DFT results

trigonal Zr3SSe5 (P3m1), under 2 GPa
functional: r2SCAN+D3(BJ)
V/N: 23.8 Å³/atom

Ba4O3 (P-43m), +1.2% biaxial strain in the (111) plane
functional: r²SCAN
V/N: 32.2 Å³/atom

LuTa3O9 (Pnma)
functional: MACE-MPA-0+D3(BJ) (machine-learned potential)
V/N: 11.5 Å³/atom

orthorhombic RbNaSnF6 (Pbcn)
functional: r²SCAN
V/N: 16.1 Å³/atom
expt.: volume = 16.30 Å³/atom (diffraction)